Compound	Space group	Theory	B_0 [GPa]	experimental value
IrTm3	Pnma, orthorhombic	r²SCAN	71	-
Co12Zr2Si7	P-6, hexagonal	r²SCAN	206	-
CoIrV6	I4/mmm, tetragonal	MACE-MPA-0 (machine-learned potential)	235	-
Cr2Sn	I4/mmm	r²SCAN	189	-
MnBa3S5	I4/mcm, tetragonal	r²SCAN+rVV10	44	-
Al2Ru3Ti	Cmmm, orthorhombic	PET-MAD-S 1.6 (machine-learned potential)	193	-
Ca2MgInO	P4/mmm	GGA-PBEsol	57	-
Al2Ni3Mg	P4/mmm, tetragonal	r²SCAN	135	-
Bi2CdSr2	Cmc21, orthorhombic	GGA-PBEsol	29	-
Hf2Nb3Ge4	Pnma	r²SCAN	169	-
Sn2CuCoSc2	P3m1, trigonal	r²SCAN	88	-
Nb2SrO6	C2/m, monoclinic	r²SCAN	97	-
Hf4Ru7As6	Im-3m	r²SCAN	212	-
SrY3B4O12	R32, rhombohedral	r²SCAN	115	-
ZnLa2Sb4	P-4m2, tetragonal	r²SCAN+rVV10	63	-
RhLi2Ge	F-43m, cubic	r²SCAN	100	-
NbHf2Si2	P4/mbm, tetragonal	r²SCAN	168	-
VErO4	I41/amd, tetragonal	vdW-DF2	129	bulk modulus 136 GPa (from Brillouin-scattering elastic constants)
AlTa3N	Cmcm, orthorhombic	r²SCAN	233	-
CuB2F8	C2/m, monoclinic	r²SCAN+rVV10	18	-
Ti2SbSe6	C2/m	r²SCAN+rVV10	34	-
MgIn	P4/mmm	r²SCAN	48	-
Cr2NbSi6	C222, orthorhombic	r²SCAN	185	-
WNb2HfC3	R3m, rhombohedral	PET-OMat-S (machine-learned potential)	254	-